Formula & Space group & System & Method & Remark & Result & observed \\
\hline
MnLiPO₄ & #9 & - & r²SCAN+U & - & volume 12.6 Å^3/atom & MnLiPO4 (Pnma): volume = 10.81 Å³/atom (diffraction) \\
Ga7P3As2Sb2 & R3m & +1.2% shear strain between [11-20] and [0001] & r2SCAN & - & lowest zone-center optical phonon frequency (negative if imaginary) 33.65 cm⁻¹ & - \\
non-crystalline Si₀.₆₄Ca₀.₃₆O₁.₀₁₇N₀.₄₁₅ & - & - & r²SCAN+rVV10 & a learned potential made the glass & harmonic phonon specific heat at 100 K 0.264 J/g·K; harmonic phonon specific heat at 150 K 0.415 J/g·K; harmonic phonon specific heat at 200 K 0.537 J/g·K; harmonic phonon specific heat at 250 K 0.636 J/g·K; harmonic phonon specific heat at 300 K 0.717 J/g·K; harmonic phonon specific heat at 400 K 0.834 J/g·K & - \\
Ba₂SiS₄ & #40 & - & r²SCAN+rVV10 & - & avg. Bader charge (Ba) 1.51 e; avg. Bader charge (Si) 2.68 e; avg. Bader charge (S) -1.42 e & - \\
BiYO₃ & #161 & vacant Y site, at the allowed chemical potentials that minimize its formation energy & r²SCAN with HSE06 band edges & - & formation energy at the VBM for charge state -3 7.61 eV & - \\
Ba₂₄IrB₈O₂₄P₇ & #164 & - & r2SCAN & - & shear modulus G 30 GPa; Young's modulus of elasticity 74 GPa & - \\
VRuIr6 & P4/mmm & - & r2SCAN & - & N_3d(E_F) of V in states/(eV·V atom) 1.11; N_4d(E_F) of Ru in states/(eV·Ru atom) 1.53; N_5d(E_F) of Ir in states/(eV·Ir atom) 0.57 & - \\
RhCa₃Ba & #44 & - & r2SCAN & - & ħω_p 1.89 eV; √⟨v_F²⟩ 3.02 ×10⁵ m/s; figure of merit ρ_0λ 43.8 ×10⁻¹⁶ Ω m²; lowest plasma frequency ω_p 1.79 eV; maximum plasma energy ħω_p 2.04 eV; ρλ product along the best axis 40.9 ×10⁻¹⁶ Ω m² & - \\
IrEuGe₂ & #63 & - & r2SCAN & - & phonon free energy F_ph(50 K) 23 meV/atom; phonon free energy F_ph(100 K) 17 meV/atom; phonon free energy F_ph(200 K) -8 meV/atom; phonon free energy F_ph(298 K) -44 meV/atom; phonon free energy F_ph(600 K) -199 meV/atom; phonon free energy F_ph(1000 K) -465 meV/atom & - \\
InScO₃ & #148 & - & r2SCAN & - & shear modulus G 77 GPa; Young's modulus of elasticity 204 GPa & - \\
SnSr₃Br₄F₄ & #99 & - & HSE06 & - & theoretical band-gap energy 3.79 eV & - \\
Cr₅MgS₈ & #119 & - & r²SCAN shifted to the HSE06 gap & - & refractive index extrapolated to infinite wavelength 2.81; electronic part of the relative permittivity (ε_el) 7.87; optical constant n at 589 nm 3.26; optical anisotropy Δn in the long-wavelength limit 0.004; birefringence (λ = 589 nm) 0.231; threshold energy for direct absorption of 1 per micrometer 1.72 eV & - \\
ordered PbSe₀.₅Te₀.₅ & #166 & (0001) plane strained biaxially by +1.5% & optB88-vdW & - & strain energy E_s 2.830 meV/atom; average in-plane stress (σ_xx + σ_yy)/2 (tensile > 0) 0.880 GPa & - \\
AlIrMo₆ & #123 & - & r2SCAN & - & density 10.82 g/cm3; average nearest-neighbour interatomic distance 2.711 angstrom; a-axis lattice constant 4.260 angstrom; c-axis length 6.723 angstrom; avg. NN distance at the Al site (12 neighbors) 2.810 angstrom & - \\
CaCs₂I₂Cl₂ & #139 & - & WC & - & volume 44.5 Å^3/atom & - \\
Ga₃ZnAu₄Ca₂ & #115 & - & r2SCAN & - & R(450 nm) 67 %; R(550 nm) 71 %; R(633 nm) 70 %; R(650 nm) 68 % & - \\